First-principles data

DFT-LDA gives PtNi [R-3m] (spins ferromagnetic) a magnetic moment of 0.42 μB/atom. As measured, Ni0.5Pt0.5 (alloy, Fm-3m) has a saturation moment per atom of 0.22 μB (average moment per atom).
DFT (r2SCAN) predicts that BaRh4Se8 [C2/m] has a mean Bader basin volume (Ba) of 26.9 Å³, a mean Bader basin volume (Rh) of 15.7 Å³ and a mean Bader basin volume (Se) of 23.3 Å³.
DFT (r2SCAN) gives LaCoRu<sub>2</sub>B<sub>2</sub> [Cmmm] (remark: metallic, and in good metals electrons carry most of the heat) a bulk over shear modulus of 1.99, a longitudinal sound speed of 6.14 km/s, a transverse sound speed of 3.37 km/s, a mean sound speed of 3.76 km/s, a Debye temperature of 477 K and a minimum lattice thermal conductivity of 1.3 W/(m K).
hybrid DFT (HSE06) predicts that MgCd3Zn2Se6 [P3m1] (+2.4% biaxial strain in the (11-20) plane, other dimensions held) has a lowest optical phonon at the zone centre (negative if imaginary) of 25.61 cm⁻¹.
r²SCAN with HSE06 band edges predicts that N on O's site in SrNb2O4 [Pbcm] (site 8e at 0.01 0.14 0.5, in the growth that favours it most) has a formation energy with Fermi level in mid gap of 0.41 eV.
r²SCAN+rVV10 with HSE06 band edges gives the orthorhombic BaB<sub>2</sub>Se<sub>6</sub>(001)/cubic GaAs(110) interface a valence offset (film less substrate) of 0.0247 eV and a conduction offset (film less substrate) of 1.31 eV.
r²SCAN with HSE06 band edges predicts that the mercury self-interstitial in ordered Hg<sub>0.5</sub>Cd<sub>0.5</sub>O [R-3m] (remark: further charges may be stable) has a zero phonon line (hole capture at charge 0) of 1.16 eV, a relaxation energy (hole capture at charge 0) of 0.27 eV, a mean phonon energy (hole capture at charge 0) of 31 meV, a classical barrier to nonradiative capture (hole capture at charge 0) of 0.74 eV, an emission peak if radiative (hole capture at charge 0) of 0.89 eV and an emission width at 300 K (hole capture at charge 0) of 0.29 eV.
DFT-LDA gives TiNbCoSi<sub>2</sub> [I-4m2] (at 2.5 GPa) a density of states within about 0.2 eV of the Fermi level of 1.062 states/eV per atom, a spin polarisation near the Fermi level of 6.63 % and a largest spin moment on one atom of 0.857 μB.
r²SCAN+rVV10 gives Cs<sub>4</sub>SrGe<sub>3</sub>Se<sub>9</sub> [R3] an energy above hull of 0.0 meV/atom, a cohesive energy of 3.56 eV/atom and a density of 4.61 g/cm³.
DFT (r2SCAN) predicts that ScZr<sub>2</sub>In<sub>3</sub> [Cmmm] has a states at the Fermi level per eV per atom of its element (Sc 3d) of 0.62, a states at the Fermi level per eV per atom of its element (Zr 4d) of 0.87, a states at the Fermi level per eV per atom of its element (In 5s) of 0.022 and a states at the Fermi level per eV per atom of its element (In 5p) of 0.18.
hybrid DFT (HSE06) gives BeMnO<sub>2</sub> [Pna2<sub>1</sub>] a magnetic moment of 0.00 μB/atom.
r²SCAN+rVV10 predicts that the B3 BeTe(100)/high-temperature BaSiO<sub>3</sub>(001) interface has a work of separation of 1.29 J/m², a shortest distance across of 1.51 Å and an interface dipole of 3.27 eV.